DFT results

cubic Ni3PtAl4 [Im-3m, no. 229] by PET-OMAD-S (machine-learned potential) -> mean linear thermal expansion coefficient at 300 K 13.51 10⁻⁶/K, mean Grüneisen parameter at 300 K 2.223, heat capacity at constant pressure at 300 K 185.92 J/(mol K), entropy at 298.15 K 234.56 J/(mol K)
body-centered cubic niobium (Nb), P = 3 GPa by PBE -> mean linear thermal expansion coefficient at 300 K 7.100 10⁻⁶/K, mean Grüneisen parameter at 300 K 1.650, heat capacity at constant pressure at 300 K 25.11 J/(mol K), entropy at 298.15 K 35.73 J/(mol K); vs observed: Nb (Im-3m) at ambient pressure: linear thermal expansion coefficient 7 10⁻⁶/K (293 to 373 K), Grüneisen parameter 1.59 (298 K, ultrasonic bulk modulus with handbook expansion and heat capacity), heat capacity 24.8 J/(mol K) (293 K), standard entropy 36.5 J/(mol K) (298 K)
In4SbP3 [P-43m] by PET-OMAD-S (machine-learned potential) -> mean linear thermal expansion coefficient at 300 K 6.471 10⁻⁶/K, mean Grüneisen parameter at 300 K 0.795, heat capacity at constant pressure at 300 K 185.76 J/(mol K), entropy at 298.15 K 282.80 J/(mol K)
NaCl-type lanthanum arsenide (LaAs) by PET-OMAD-S (machine-learned potential) -> mean linear thermal expansion coefficient at 300 K 12.50 10⁻⁶/K, mean Grüneisen parameter at 300 K 2.009, heat capacity at constant pressure at 300 K 49.94 J/(mol K), entropy at 298.15 K 90.08 J/(mol K)
HfZr3N4 [Pm-3m] by PET-OMAD-S (machine-learned potential) -> mean linear thermal expansion coefficient at 300 K 6.529 10⁻⁶/K, mean Grüneisen parameter at 300 K 1.751, heat capacity at constant pressure at 300 K 158.08 J/(mol K), entropy at 298.15 K 159.12 J/(mol K)
bcc tungsten (W) by PET-OMAD-S (machine-learned potential) -> mean linear thermal expansion coefficient at 300 K 5.191 10⁻⁶/K, mean Grüneisen parameter at 300 K 1.824, heat capacity at constant pressure at 300 K 24.00 J/(mol K), entropy at 298.15 K 33.85 J/(mol K); vs observed: linear thermal expansion coefficient 4.5 10⁻⁶/K (bcc, wire), Grüneisen parameter 1.55, heat capacity 24.6 J/(mol K) (bcc, 293 K), standard entropy 33.47 J/(mol K) (298.15 K)
BeH2 [P3121] by PBEsol (remark: doubtful) -> mean linear thermal expansion coefficient at 300 K 13.55 10⁻⁶/K, thermal expansion coefficient across the c axis at 300 K 19.77 10⁻⁶/K, thermal expansion coefficient along the c axis at 300 K 1.122 10⁻⁶/K, mean Grüneisen parameter at 300 K 0.510, heat capacity at constant pressure at 300 K 31.86 J/(mol K), entropy at 298.15 K 24.042 J/(mol K); vs observed: BeH2 (phase not stated): standard entropy 4.2 cal/(mol K) (298 K)